Computed values

r2SCAN+rVV10 gives HfVPtS6 (space group Cm, No. 8) a volume of 19.8 Å³ per atom.
r2SCAN+rVV10 predicts that Rb3PaSe4 (space group Cmmm, No. 65) has a volume of 34.7 Å³ per atom.
DFT-PBEsol predicts that TaNb2Mo5 (space group I4/mmm, No. 139) has a volume of 16.1 Å³ per atom.
DFT-r2SCAN gives Ba2CuPuO6 (space group I4/m, No. 87) a volume of 14.5 Å³ per atom.
WC gives HfTiNbAu (space group P4mm, No. 99) a volume of 17.8 Å³ per atom.
DFT-r2SCAN predicts that RuAsP (space group Pmn21, No. 31) has a volume of 15.7 Å³ per atom.
DFT-PBEsol gives Mn4SSeTe2 (space group R3m, No. 160) a volume of 26.0 Å³ per atom.
r2SCAN+rVV10 gives ErSiO (space group R-3m, No. 166) a volume of 16.5 Å³ per atom.
DFT-r2SCAN predicts that Mn5Fe2H13 (space group P-1, No. 2) has a volume of 7.4 Å³ per atom.
DFT-PBEsol gives AgAlO2 (space group P63/mmc) a volume of 11.0 Å³ per atom. Measurements on it find a volume of 11.09 Å³/atom (diffraction).
DFT-r2SCAN predicts that Pt3Ga2Al4 (space group P-3m1, No. 164) has a volume of 17.2 Å³ per atom.
SG4 gives MoCr2C (space group Cmcm, No. 63) a volume of 10.3 Å³ per atom.
DFT-PBEsol predicts that Ge4AsP3 (space group I4mm, No. 107) (under 9 GPa pressure) has a volume of 16.5 Å³ per atom.
DFT-r2SCAN predicts that CoIrZn6 (space group Pmm2, No. 25) has a volume of 13.2 Å³ per atom.
r2SCAN+U gives LiCa3FeO6 (space group R-3c, No. 167) a volume of 11.3 Å³ per atom.
DFT-HSE06 predicts that Na2CoGaO4 (space group P21) has a volume of 13.3 Å³ per atom.